Simulation summary

L12 LaPd$_3$ in Pm$\bar{3}$m by LDA → volume 17.4 Å³ per atom [measured: volume 18.89 Å³/atom (diffraction)]
Ba$_2$Si$_2$HF in R3m by r²SCAN → density 4.24 g/cm³, energy above competing phases 80 meV/atom, cohesive energy 4.12 eV/atom, states at Fermi level 0.18 per eV per atom
Bi$_3$N$_4$, isolated sheet, two layers, turned 180°, N over N by PBE+D3(BJ) → lattice constant a 3.529 Å, mean distance to the nearest neighbour 2.122 Å, height between the outermost atoms 23.16 Å, spacing of the two layers' centres 13.49 Å
galena (lead sulfide) by GGA-PBEsol → shear modulus (Hill average) 33.17 GPa, Young's modulus (Hill average) 84.11 GPa, elastic constant C11 149.3 GPa, elastic constant C12 15.90 GPa, elastic constant C44 19.94 GPa [measured: shear modulus 32.6 GPa (galena, 293 K), Young's modulus 83.3 GPa (galena), C11 127 GPa (galena, single crystal, 298 K), C12 29.8 GPa (300 K), C44 25 GPa (single crystal)]
CaReO$_3$ in Pnma by r2SCAN with spin-orbit coupling → canting angle 3.30 °, weak moment per magnetic atom 0.133 μB
TaWMo$_2$ in F$\bar{4}$3m by r²SCAN → lowest optical phonon at the zone centre (negative if imaginary) 188.3 cm⁻¹, electron-phonon coupling constant λ 0.244, electrons' mean free path at 300 K 18.39 nm
MnB$_2$O$_4$ in I$\bar{4}$, double counting: following, kelvin: 600 by PBEsol+DMFT at 600 K → magnetic ions' share of the states at the poorer edge of the gap by DMFT, taken as 0 if there is no gap or a wide band sets it 60 %, mean lasting moment of the Mn atoms by DMFT 4.9 μB
calcium metagermanate (CaGeO$_3$) in R$\bar{3}$ by HSE → volume 11.6 Å³ per atom [measured: CaGeO3 (Pnma): volume 10.32 Å³/atom (diffraction)]
perovskite MgCNi$_3$, -2.4% biaxial strain in the (001) plane by PET-OMat-S (machine-learned potential) → energy relative to the unstrained cell 15.47 meV/atom, mean in-plane stress, positive in tension -9.871 GPa
K$_2$Au$_2$SnS$_4$ in Fddd by r²SCAN → shear modulus 8 GPa, Young's modulus 20 GPa
NiZr$_2$S$_4$ in C2/m, double counting: fixed, kelvin: 600 by PBEsol+DMFT at 600 K with a fixed double counting, paramagnetic → paramagnet's gap by DMFT 0.0 eV, mass enhancement by DMFT 2.2, electronic heat capacity coefficient γ by DMFT, per formula unit 8.9 mJ/(mol K²), paramagnet's largest lasting local moment along one axis by DMFT 0.4 μB, largest instantaneous local moment along one axis by DMFT 1.05 μB
SrCaF4 in I41/amd by GGA-PBE → net magnetic moment 0.00 μB per atom
TlCrTe2 in P-3m1 by r²SCAN → density 7.30 g/cm³, energy above competing phases -21 meV/atom, cohesive energy 2.97 eV/atom, states at Fermi level 0.14 per eV per atom
RbK4BH4 in Pmmn by GGA-PBEsol → volume 36.7 Å³ per atom
cadmium carbonate (CdCO$_3$) in Pnma by HSE → calculated least direct gap 4.16 eV
tantalum (Ta) in Im$\bar{3}$m by GGA-PBEsol → lattice constant a 3.283 Å, density 16.98 g/cm³, mean distance to the nearest neighbour 2.843 Å, shortest distance from Ta to its first shell of neighbours 2.843 Å, longest distance from Ta to its first shell of neighbours 2.843 Å [measured: a = 3.306 Å (bcc, 293 K), density 16600 kg/m³, or 16.6 g/cm³ (at STP)]